Calculated properties

Rb1 S2 Y1 (No. 166), -3% biaxial strain parallel to (0001); HSE06@PBE; theoretical band gap: 3.06 eV [measured: Rb1 S2 Y1 (R-3m): band gap 4.04 eV (doped, band edge in photoluminescence excitation)]
Al2 Ga1 (No. 71); LDA; theoretical band gap: 0.00 eV